formula  symmetry  experiment  functional  volume [Å³ per atom]
SrCu3O4  Pm-3n  -  SevenNet-l3i5 (machine-learned potential)  11.6
MnP-type NiSi  -  volume 12.15 Å³/atom (diffraction)  SOGGA  11.7
W₃Pt₁₁  No. 38  -  DFT (r2SCAN)  15.2
MgZn3O4  I4/mmm  -  DFT (r2SCAN)  9.7